Calculated properties

Crystal  Space group  System  Method  Remark  Result  experiment
SrCrSeO6  C2  -  DFT-r2SCAN  -  modulus of elasticity in shear 49.5 GPa; E 130 GPa; Poisson's ratio (μ) 0.31; density ρ 4.58 g/cm³; bulk modulus 106 GPa; universal anisotropic index 1.9  -
MnPdO4  -  2D sheet  HSEsol  -  ionization energy 9.3 eV  -
TiMn2Pd8  C2/m  -  DFT-r2SCAN  -  modulus of elasticity in shear 61.6 GPa; E 165 GPa; Poisson's ratio (μ) 0.34; density ρ 10.2 g/cm³; bulk modulus 167 GPa; universal anisotropic index 1.1  -
half-Heusler LiInGe  -  -  r2SCAN+SOC  The undoped crystal's own electrons and holes change the coefficient by 10 μV/K or more up to 10¹⁸ per cm³ at 300 K, up to 10¹⁹ at 600 K and up to 10²⁰ at 900 K, and the second set's often at heavier doping and lower temperature too. Those values, of which some even have their sign reversed, hang on the gap, and on giving electrons and holes the same relaxation time. r2SCAN can close a real gap  thermopower S (undoped, T = 300 K) -57 μV/K; thermopower S (undoped, T = 600 K) -78 μV/K; thermopower S (undoped, T = 900 K) -60 μV/K  -
Pd2Ga  Pnma  -  HSE06+D3  -  formation energy per atom -0.8 eV atom⁻¹  formation enthalpy = -193 kJ/mol (by high-temperature direct synthesis calorimetry)
BeZn4S3Se2  R3m  -  MACE-MPA-0 (machine-learned potential)  -  lowest zone-center optical phonon frequency (negative if imaginary) 43.05 cm-1  -
1T-HfTe2  P-3m1  -  r2SCAN+rVV10  -  modulus of elasticity in shear 21 GPa; E 50 GPa  -
magnesium sulphide  R3m  -  DFT-r2SCAN  -  static dielectric constant 6  MgS (rock salt, Fm-3m): static permittivity = 11
Ta7Nb5  Immm  -  DFT-r2SCAN  -  imaginary part of the dielectric constant due to interband transitions at 3 eV 18; imaginary part of the dielectric constant due to interband transitions at 5 eV 21  -
IrZn15  P-6m2  H_i  DFT-r2SCAN  -  binding energy of a single interstitial H atom -0.72 eV; excess volume of the cell with one added H atom over the pristine cell 5.7 Å³  -
MnTa4Se8  F-43m  -  DFT-r2SCAN  -  formation energy per atom -0.9 eV atom⁻¹  -
Sm2Ti2O5S2  I4/mmm  -  B3LYP  -  lattice constant a 3.830 Å; c-axis length 23.525 Å  a = 3.819, c = 22.964 Å (diffraction)